Calculated properties

AM05 predicts that Ga₂AlNP₂ (Imm2, No. 44) has a formation energy per atom of -0.44 eV per atom.
r2SCAN+U predicts that FeCr3(PO4)6 (P1) has a formation energy per atom of -2.10 eV per atom.
r²SCAN predicts that a randomly substituted solid solution of Co₂MnGe₀.₇₅Ga₀.₂₅ (Fm3̄m, No. 225) has a formation energy per atom of -0.27 eV per atom.
Measurements on TaC (Fm-3m) find a formation enthalpy of -144.1 kJ/mol, or -0.7467 eV/atom (compiled thermochemical value). MS2 gives cubic tantalum monocarbide a formation energy per atom of -0.58 eV per atom.
PBEsol predicts that MnNi5Ga2 (I4/mmm) (remark: not the ground state) has a formation energy per atom of -0.23 eV per atom.
r²SCAN predicts that LiYRhSb (F4̄3m, No. 216) has a formation energy per atom of -0.94 eV per atom.
r²SCAN gives BaSr2SnC (P4/mmm) a formation energy per atom of -0.10 eV per atom.
r2SCAN+rVV10 gives Sr₂SiTe₂S₂ (P2₁/m, No. 11) a formation energy per atom of -1.53 eV per atom.
HSE06 gives HfTiV6 (P4mm) (1 + 1 superlattice) a formation energy per atom of 0.07 eV per atom.
MS0 predicts that ordered Mg₀.₅Cd₀.₅Be₂Te₃ (P3m1, No. 156) (remark: doubtful: it includes the strain energy of another functional's geometry) has a formation energy per atom of -0.48 eV per atom.
r2SCAN, corrected for spin-orbit coupling predicts that SnGeS₃ (P2₁/c, No. 14) has a formation energy per atom of -0.44 eV per atom.
r²SCAN predicts that IrPd₂Sn₄ (R3̄m, No. 166) has a formation energy per atom of -0.34 eV per atom.
r2SCAN+U predicts that Li₃Cr₂(PO₄)₂F₂ (P1̄, No. 2) has a formation energy per atom of -2.61 eV per atom.
PET-OMat-S (machine-learned potential) gives Ba₂CuAg (R3m, No. 160) a formation energy per atom of -0.15 eV per atom.
r²SCAN predicts that HfFeIrAl (F-43m) has a formation energy per atom of -0.76 eV per atom.
r²SCAN gives V₂W₂O₁₁ (P1̄, No. 2) a formation energy per atom of -2.37 eV per atom.